Computed values

We ran r2SCAN on RhIrPdPt in R3m and found that its resistivity times mean free path along worst axis is 9.43 ×10⁻¹⁶ Ω m².
We ran r2SCAN on orthorhombic SrAu5In2 in Immm and found that its calculated band gap with spin-orbit coupling is 0.00 eV.
When orthorhombic Ba2ZnScSe5 in Cmc21 is calculated with r2SCAN+rVV10, the shear modulus is 16.9 GPa, the Young's modulus is 44.6 GPa, the Poisson ratio is 0.32, the density is 5.23 g/cm³, the hydrostatic bulk modulus is 40.4 GPa and the universal anisotropy index is 1.1.
When CaLaMg2In2 in P-3m1 is calculated with r2SCAN, the mean Bader basin volume (Ca) is 16.4 Å³, the mean Bader basin volume (La) is 26.7 Å³, the mean Bader basin volume (Mg) is 11.4 Å³ and the mean Bader basin volume (In) is 50.6 Å³.
In the lab, SrGeO3 (Pm-3m) shows a bulk modulus of 203 GPa (powder, synchrotron X-ray diffraction at 22-55 GPa). We ran r2SCAN on SrGeO3 in C2/c and found that its bulk modulus is 84 GPa.
We ran r2SCAN+rVV10 on rhombohedral Al2O3 (01-12) covered by BaSnF6 (01-12), coincidence cell 2 and found that its work of separation is 1.56 J/m², its shortest distance across is 1.72 Å and its interface dipole is 0.110 eV.
We ran r2SCAN on monoclinic Co2Ni5Pt2 in C2/m and found that its states at Fermi level with spin-orbit coupling is 0.94 per eV per atom and its cohesive energy with spin-orbit coupling is 4.76 eV/atom.
We ran HSE06+SOC on the In0.1875Ga0.8125As/AlAs0.5P0.5 interface (substrate: GaAs(001)) and found that its electron barrier from the first layer into the second is 0.0593 eV, its hole barrier from the first layer into the second is 0.829 eV, its calculated first layer's gap is 1.03 eV and its calculated second layer's gap is 1.92 eV.